Laboratory data

composition	unit-cell volume (experimental) [Å³]
B6P (rhombohedral, R-3m, 42 atoms per cell, hexagonal axes)	367.5
Cu2ZnSnSe4 (I-4, Z = 2)	366.1
H6C5N6 (P2/c, Z = 4, 153 K, diffraction)	673.8
NiFe2O4 (spinel, Fd-3m, 56 atoms per cell, inverse spinel)	582.9
LiH6C3O6S (P-1, 34 atoms per cell, 295 K, diffraction)	318.8
MgCrH22O15 (P-1, Z = 2, 10 K, diffraction)	724.8
Y3Au4 (R-3, hexagonal axes, 42 atoms per cell, 296 K, X-ray diffraction)	922.8
Th2TeN2 (I4/mmm, 10 atoms per cell, diffraction)	218.1
Sr7Re4O19 (C2/m, 60 atoms per cell, diffraction)	785
H5C6BrO3 (P21/c, Z = 4, 150 K, diffraction)	710.7
La2Hf2O7 (pyrochlore, Fd-3m, Z = 8, powder, calcined at 1200 °C, synchrotron XRD)	1243
ZrNi3 (P63/mmc, 8 atoms per cell, diffraction)	106.2
Ni2P (hexagonal, P-62m, Z = 3)	100.2
Sm2Ge2Ru (C2/m, Z = 4, diffraction)	427
TlCdBr3 (Pnma, 20 atoms per cell, diffraction)	597.3
HfN (rocksalt, Fm-3m, Z = 4, diffraction)	92.41
H8C6N2O (P21/c, Z = 4, 293 K, diffraction)	654
HoCuMo2O8 (Pbca, Z = 8, diffraction)	1434
CuH3C5N2ClO2 (Pbcm, Z = 4, 298 K, diffraction)	657
NiP3 (skutterudite, Im-3, 32 atoms per cell)	477.4
InPt5P (P4/mmm, Z = 1, powder, Rietveld refinement)	108.9
BaGe3 (I4/mmm, Z = 8, 293 K, synchrotron powder XRD)	783.6
CoSb2O6 (trirutile, P42/mnm, Z = 2)	201
Co (hcp, P63/mmc, 2 atoms per cell, 298 K)	22.32
CeSi (Pnma, Z = 4, diffraction)	195.4
SnPbO3 (Fd-3m, Z = 16, diffraction)	1231
PbO2 (Pbcn, Z = 4, diffraction)	161.8
ReTe2Cl12 (R-3, hexagonal axes, Z = 9, diffraction)	3807